First-principles data

Compound, Space group, experiment, Method, Remark, K/G, Speed of sound (longitudinal) [km/s], Transverse wave speed cT [km/s], Average acoustic velocity [km/s], T_Debye [K], Lower limit of lattice thermal conductivity [W/m·K]
As₂SeS₂, P2₁/c, -, r2SCAN+rVV10, -, 1.28, 3.16, 1.96, 2.16, 222, 0.47
half-Heusler HfCoSb, F-43m, "longitudinal speed of sound 4.703 km/s (half-Heusler, ceramic), transverse speed of sound 2.709 km/s (half-Heusler, ceramic), Debye temperature 340 K (polycrystal, from elastic constants, from speeds of sound)", r2SCAN, -, 1.67, 5.03, 2.90, 3.22, 364, 0.87
YbSn3, Pm-3m, -, r2SCAN, "metallic, and in good metals electrons carry most of the heat", 2.02, 3.27, 1.79, 1.99, 201, 0.44
CaSiB, P-6m2, -, r2SCAN, "metallic, and in good metals electrons carry most of the heat", 1.14, 8.83, 5.62, 6.18, 732, 1.8
Pb2ZnFeO6, R3, -, r2SCAN+U, -, 2.59, 4.85, 2.45, 2.74, 353, 1.0
tungsten manganese phosphide (WMnP), Pnma, -, r2SCAN, "metallic, and in good metals electrons carry most of the heat", 2.00, 5.59, 3.06, 3.41, 437, 1.2
CeRu2Al10, Cmcm, -, r2SCAN, "metallic, and in good metals electrons carry most of the heat", 1.40, 6.90, 4.18, 4.62, 542, 1.3
Zr3TiBi2, Immm, -, r2SCAN, "metallic, and in good metals electrons carry most of the heat", 3.71, 3.96, 1.76, 1.99, 209, 0.52